1. rhombohedral YOF [R-3m]: r2SCAN, quasi-harmonic to first order r²SCAN orientation-averaged coefficient of linear thermal expansion at room temperature 11.7 ppm/°C, average linear thermal expansion coefficient from 300 to 1000 K calculated with r2SCAN 13.0 ppm/°C, average Grüneisen parameter at room temperature (r2SCAN) 1.91, (∂P/∂T)_V at room temperature (r2SCAN) 4.97 MPa/K, linear thermal expansion coefficient along the a axis at room temperature (r2SCAN) 9.6 ppm/°C, r2SCAN b-axis CTE at room temperature 9.6 ppm/°C
2. ZnSc2S4 [Fd-3m]: r2SCAN, quasi-harmonic to first order r²SCAN orientation-averaged coefficient of linear thermal expansion at room temperature 8.5 ppm/°C, average linear thermal expansion coefficient from 300 to 1000 K calculated with r2SCAN 9.3 ppm/°C, average Grüneisen parameter at room temperature (r2SCAN) 1.14, (∂P/∂T)_V at room temperature (r2SCAN) 2.06 MPa/K
3. SnTi8Si7 [P-1]: r2SCAN, quasi-harmonic to first order r²SCAN orientation-averaged coefficient of linear thermal expansion at room temperature 8.6 ppm/°C, average linear thermal expansion coefficient from 300 to 1000 K calculated with r2SCAN 9.7 ppm/°C, average Grüneisen parameter at room temperature (r2SCAN) 1.56, (∂P/∂T)_V at room temperature (r2SCAN) 3.63 MPa/K
4. Al2SiO5 [Pnnm]: r2SCAN, quasi-harmonic to first order r²SCAN orientation-averaged coefficient of linear thermal expansion at room temperature 6.0 ppm/°C, average linear thermal expansion coefficient from 300 to 1000 K calculated with r2SCAN 7.8 ppm/°C, average Grüneisen parameter at room temperature (r2SCAN) 1.14, (∂P/∂T)_V at room temperature (r2SCAN) 2.70 MPa/K, linear thermal expansion coefficient along the a axis at room temperature (r2SCAN) 10.9 ppm/°C, r2SCAN b-axis CTE at room temperature 6.8 ppm/°C; vs lab value: linear thermal expansion coefficient = 8.5 10⁻⁶/K (300 to 1273 K, powder XRD), Grüneisen parameter = 1.283 (andalusite, 298 K), linear thermal expansion coefficient = 6.2 10⁻⁶/K (andalusite, 293 to 1273 K)